First-principles data

Compound & Space group & System & observed & Functional & Result \\
\hline
Ga3P2Sb & I-4m2, tetragonal & - & - & r2SCAN meta-GGA & lattice thermal conductivity at room temperature, averaged over x, y and z 28.36 W/mK; κph(300 K) perpendicular to the c axis 32.15 W/mK; isotopically pure lattice thermal conductivity κ_pure at room temperature, averaged over x, y and z 29.51 W/mK \\
Zn2MgO3 & P3m1, trigonal & biaxial ε∥ = +3%, (0001) plane & - & r2SCAN meta-GGA & lattice thermal conductivity at room temperature, averaged over x, y and z 29.01 W/mK; κph(300 K) perpendicular to the c axis 31.88 W/mK; lattice thermal conductivity in the c direction at room temperature 23.27 W/mK; isotopically pure lattice thermal conductivity κ_pure at room temperature, averaged over x, y and z 30.82 W/mK \\
NiAs-type barium monoxide & P63/mmc, hexagonal & - & BaO (Fm-3m): thermal conductivity 3 W/(m K) (ceramic, 298 K), thermal conductivity 3 W/(m K) (300 K, experimental value quoted from Landolt-Börnstein) & r2SCAN meta-GGA & lattice thermal conductivity at room temperature, averaged over x, y and z 4.732 W/mK; κph(300 K) perpendicular to the c axis 4.447 W/mK; lattice thermal conductivity in the c direction at room temperature 5.303 W/mK; isotopically pure lattice thermal conductivity κ_pure at room temperature, averaged over x, y and z 4.744 W/mK \\
ZnMgSe2 & P3m1, trigonal & P = 1.5 GPa & - & r2SCAN meta-GGA & lattice thermal conductivity at room temperature, averaged over x, y and z 14.04 W/mK; κph(300 K) perpendicular to the c axis 15.00 W/mK; lattice thermal conductivity in the c direction at room temperature 12.11 W/mK; isotopically pure lattice thermal conductivity κ_pure at room temperature, averaged over x, y and z 15.00 W/mK \\